[DFT-r2SCAN] tetragonal Pt2SrB2N in I4/mmm, pressure: 5 GPa: density of states N(E) averaged over approximately EF ± 0.2 eV = 0.234 states/eV per atom
[rVV10] ZnAs in Pbca: cell length a = 5.856 Å, lattice constant b = 7.341 Å, cell parameter along the c axis = 7.680 Å [expt.: a = 5.679, b = 7.277, c = 7.559 Å (powder, X-ray diffraction, on the paper's own axes)]
[r2SCAN, with independent particles] Y3ZrN4 in Cmmm: film extinction coefficient at 365 nm = 1.01, film n at 365 nm = 2.61
[DFT-r2SCAN] Rb4OSe in P4/mmm: ρ = 3.558 g/cm3, mean nearest-neighbor separation = 3.125 Å, cell length a = 5.158 Å, cell parameter along the c axis = 7.662 Å, average O-site bond length (8 nearest neighbors) = 3.078 Å
[r2SCAN+rVV10] trigonal RuLi2Br6 in P-31m, 99Ru Mössbauer resonance: Ru isomer shift relative to Ru metal = -0.48 mm/s, Ru Mössbauer quadrupole coupling constant e²qQ = 1.55 mm/s, Vzz at the Ru nucleus = 20.0 ×10²¹ V/m², ruthenium electric field gradient (EFG) asymmetry parameter = 0.02
[DFT-r2SCAN] orthorhombic In6Mg6Sr in Immm: Vzz at the Sr nucleus = -1.44 ×10²¹ V/m², strontium electric field gradient (EFG) asymmetry parameter = 0.75, unsigned quadrupole coupling constant (QCC) of Sr = 10.6 MHz, maximum strontium nuclear quadrupole resonance (NQR) frequency = 1.69 MHz
[DFT-PBEsol] monoclinic Rh5Y8C12 in C2/m: superconducting gap Δ = 0.095 meV, λL = 110 nm, ξ = 550 nm, γ (with electron-phonon mass enhancement) = 18 mJ/(K² mol of formula units), electronic density of states N(EF) for both spin directions = 0.21 per eV per atom, plasma frequency = 2.3 eV
[DFT-r2SCAN] tetragonal Zr2Ge in I4/mcm: ρ = 7.05 g/cm3, formation energy ΔEcp relative to the most competing phases = -25 meV/atom, cohesive energy Ec = 5.89 eV atom⁻¹, density of states at the Fermi level = 0.45 per eV per atom
[HSE06 + SOC] LiSr2Ge3 in Fmmm, electrons: (S²σ/τ)_max at T = 300 K = 2.4 ×10¹⁰ W/(m K² s), (S²σ/τ)_max at T = 600 K = 7.0 ×10¹⁰ W/(m K² s), (S²σ/τ)_max at T = 900 K = 12 ×10¹⁰ W/(m K² s)
[DFT-r2SCAN] cubic SiN2 in Pa-3, +2% [111] uniaxial strain: min. optical phonon freq. at Γ (imag. as negative) = 412.6 cm^-1, mean high-frequency relative permittivity = 5.257, direction-averaged n(0) = 2.293, extraordinary minus ordinary refractive index = 0.028
[r2SCAN with HSE06 band edges] trigonal Ba2BO3Br in P-3m1, H(i), defect formation energy minimized over growth conditions: E_form (EF at midgap) = 1.38 eV
[r2SCAN+rVV10] R-3m B6As(10-11) on F-43m BP(110): work of separation = 3.57 J m⁻², shortest nearest-neighbor distance across the interface = 1.80 Å, interfacial dipole = 0.12 eV